| composition | unit-cell volume, measured |
|---|---|
| FeS2 (pyrite, Pa-3, Z = 4) | 155.7 Å³, or 12.98 Å³ per atom |
| ErFe2Ge2 (ThCr2Si2 type, I4/mmm, Z = 2, powder, X-ray diffraction) | 161.7 Å³, or 16.17 Å³ per atom |
| LiLa4AuO8 (Cmmm, Z = 2, diffraction) | 414.3 Å³, or 14.80 Å³ per atom |
| SmNi4P2 (Pnnm, 42 atoms per cell, diffraction) | 571.4 Å³, or 13.60 Å³ per atom |
| As (R-3m, hexagonal axes, 6 atoms per cell, 4 K, diffraction) | 127.8 Å³, or 21.30 Å³ per atom |
| BaSbSe2F (P-1, Z = 4, 293 K, diffraction) | 537.7 Å³, or 26.88 Å³ per atom |
| Bi2O3 (P-421c, 20 atoms per cell, diffraction) | 337.6 Å³, or 16.88 Å³ per atom |
| Mn3Co20B6 (alloy, Fm-3m, 116 atoms per cell, 6 K, neutron powder diffraction) | 1158 Å³, or 9.99 Å³ per atom |